Computed values

Task: estimate the DFT-r2SCAN result for NaAg3HfTe4 in P-43m.
Answer: formation energy -0.59 eV per atom

Q: What does r2SCAN+rVV10 give for Al4SnSe7 in Pc?
A: The second-order elastic constant C44 is 16.7 GPa, the second-order elastic constant C55 is 11.0 GPa, the second-order elastic constant C66 is 13.9 GPa, the second-order elastic constant C15 is -0.1 GPa, the second-order elastic constant C25 is -0.5 GPa and the second-order elastic constant C35 is -4.0 GPa.

Task: estimate the HSE06 + spin-orbit coupling result for hole transport in Mg2CdSe3 in Cc.
Answer: thermopower at room temperature for a doping level of 1e+18 cm⁻³ 567 μV K⁻¹, thermopower at room temperature for a doping level of 1e+19 cm⁻³ 370 μV K⁻¹, thermopower at room temperature for a doping level of 1e+20 cm⁻³ 187 μV K⁻¹ and thermopower at room temperature for a doping level of 1e+21 cm⁻³ 63 μV K⁻¹

Q: What does r2SCAN+rVV10 give for CsAg2Sc3Se6 in C2/m?
A: The hole effective mass along the b axis is 0.30 mₑ, the hole effective mass m_h* at 15° from [100] is 0.68 mₑ and the effective mass of holes at 15° to the ab-plane normal is 1.4 mₑ.

Task: estimate the r2SCAN+rVV10 result for C5H6N10O in P-1.
Answer: second-order elastic constant C11 37.7 GPa, second-order elastic constant C12 9.9 GPa, second-order elastic constant C13 13.4 GPa, second-order elastic constant C22 34.2 GPa, second-order elastic constant C23 23.2 GPa and second-order elastic constant C33 41.5 GPa

Q: What does PET-OMat-S (machine-learned potential) give for MnRu4Ga3 in R-3m (constrained to the MnCo4Ga3 lattice)?
A: The lowest ω_opt(Γ) (< 0 if imaginary) is 146.4 cm^-1.

Task: estimate the r2SCAN+rVV10 result for Ag2CdSnS4 in Pm.
Answer: mean on-site interatomic force constant (IFC) for Ag 49 N/m, mean on-site interatomic force constant (IFC) for Cd 105 N/m, mean on-site interatomic force constant (IFC) for Sn 195 N/m and mean on-site interatomic force constant (IFC) for S 122 N/m

Q: What does optB88-vdW give for WAlC2 in P3m1?
A: The DOS near E_F (about ±0.2 eV) is 0.467 states/eV per atom and the average Fermi velocity is 3.011 10⁵ m/s.

Task: estimate the DFT-r2SCAN result for LaCoNiP2 in I-4m2.
Answer: Drude plasma energy ħΩ_p 3.98 eV, RMS Fermi velocity 4.73 ×10⁵ m/s, ρ_0 × λ 15.7 ×10⁻¹⁶ Ω m², min. plasma freq. 3.75 eV, highest plasma frequency ω_p in any direction 4.09 eV and resistivity × MFP along the best axis 15.4 ×10⁻¹⁶ Ω m²

Q: What does r2SCAN+rVV10 shifted to the HSE06 gap give for Rb2Li2ThSe4 in C2/m?
A: The n(589 nm) at 6° from c is 2.24, the refractive index at 589 nm nearly normal to the bc plane is 2.33 and the RI at 589 nm (along b) is 2.36.

Q: What does PET-OMAD-S (machine-learned potential) give for YRhCuSi2 in I-4m2?
A: The lowest ω_opt(Γ) (< 0 if imaginary) is 140.5 cm^-1.

Task: estimate the r2SCAN+rVV10 result for SrP15 in P-1.
Answer: N(E_F) 0.30 per eV per atom

Task: estimate the DFT-PBEsol result for Zn6NSbBi2 in Fm-3m.
Answer: average volume per atom 20.0 Å3/atom

Task: estimate the SevenNet-0+D3(BJ) (machine-learned potential) result for YSc3Al2N6 in P2/m.
Answer: lowest ω_opt(Γ) (< 0 if imaginary) -199.9 cm^-1

Q: What does DFT-r2SCAN give for HfVMn4 in R3m?
A: The ħω_p (intraband, unscreened) is 3.47 eV, the smallest eigenvalue of the unscreened plasma frequency tensor is 3.28 eV, the lowest plasmon energy is 17.03 eV, the absorptance averaged over the solar spectrum in the opaque limit is 43 %, the luminous transmittance of a 10 nm thick film is 18 % and the hyperbolic window width is 0.00 eV.

Task: estimate the DFT-r2SCAN result for Y3ZnSi3 in Imm2.
Answer: average volume per atom 20.9 Å3/atom

Q: What does DFT-r2SCAN give for Nb2AuSn in I4/mmm (remark: metallic, and in good metals electrons carry most of the heat)?
A: The electronic thermal conductivity from the Wiedemann–Franz law at room temperature is 58 W m⁻¹ K⁻¹, the bulk modulus divided by modulus of rigidity is 2.89, the speed of sound (longitudinal) is 4.69 km/s, the transverse elastic wave velocity v_t is 2.28 km/s, the average sound speed v_avg is 2.57 km/s, the Θ_D is 290 K and the glass limit of κ_lat is 0.74 W m⁻¹ K⁻¹.

Task: estimate the DFT-r2SCAN result for RuIrSn6 in P-1.
Answer: average volume per atom 22.5 Å3/atom

Q: What does DFT-r2SCAN give for Ag3Sc3AlSe8 in R-3m?
A: The R at λ = 450 nm is 28 %, the R at λ = 550 nm is 29 %, the R at λ = 633 nm is 26 % and the R at λ = 650 nm is 25 %.

Q: What does DFT-HSE06 give for MgTl2CdF6 in P4/mmm (under 3 GPa pressure)?
A: The calculated band gap E_g is 5.04 eV.

Q: What does DFT-r2SCAN give for Mg3PtZn in Pmmn?
A: The ε″ (interband, 3 eV) is 6.7 and the ε″ (interband, 5 eV) is 3.2.

Task: estimate the DFT-r2SCAN result for ThHf4C5 in R-3m.
Answer: average volume per atom 13.7 Å3/atom

Q: What does DFT-r2SCAN give for PtO in P42/m?
A: The DOS near E_F (about ±0.4 eV) is 0.329 states/eV per atom.

Q: What does r2SCAN+D3(BJ) give for SbF3 in Ama2?
A: The lowest ω_opt(Γ) (< 0 if imaginary) is 63.73 cm^-1.

Task: estimate the G0W0@r2SCAN, plus r2SCAN's shift by spin-orbit coupling result for NaAsS2 in P21/c (on the r2SCAN structure).
Answer: calculated E_g (direct) 2.52 eV
In the lab, it shows a band gap of 2.23 eV.

Task: estimate the DFT-r2SCAN result for Y2AuAl6Ge4 in R-3m.
Answer: average volume of yttrium atoms by Bader partitioning 16.6 Å³, average volume of gold atoms by Bader partitioning 39.4 Å³, average volume of aluminum atoms by Bader partitioning 8.4 Å³ and average volume of germanium atoms by Bader partitioning 34.6 Å³

Q: What does DFT-r2SCAN give for CuFeRhS4 in P4122?
A: The n(S 3p) per atom summed over filled states is 4.6 and the centre of gravity of the occupied S 3p states with respect to the top of the valence band is -4.03 eV.

Q: What does DFT-r2SCAN give for PdAuIn2 in Fm-3m (constrained to the PdNiIn2 lattice)?
A: The lowest ω_opt(Γ) (< 0 if imaginary) is 113.1 cm^-1.

Task: estimate the r2SCAN+rVV10 result for Sr4GeI4 in C2/m.
Answer: mean net atomic charge of Sr from Bader analysis 1.43 e, mean net atomic charge of Ge from Bader analysis -2.40 e and mean net atomic charge of I from Bader analysis -0.83 e

Q: What does r2SCAN+rVV10 with HSE06 band edges give for cubic HfO2(111) with a monoclinic MgV2O6(201) overlayer?
A: The valence band step from the substrate to the film is -1.00 eV and the conduction band step from the substrate to the film is -2.45 eV.

Q: What does DFT-r2SCAN give for Ti2VCo in P4/mmm (remark: metallic, and in good metals electrons carry most of the heat)?
A: The bulk modulus divided by modulus of rigidity is 1.91, the speed of sound (longitudinal) is 6.09 km/s, the transverse elastic wave velocity v_t is 3.38 km/s, the average sound speed v_avg is 3.77 km/s, the Θ_D is 460 K and the glass limit of κ_lat is 1.2 W m⁻¹ K⁻¹.

Task: estimate the DFT-r2SCAN result for LaNiCuIn5 in Imm2.
Answer: hyperbolic window width 0.00 eV and mean imaginary part of the interband dielectric function from 800 to 2500 nm 40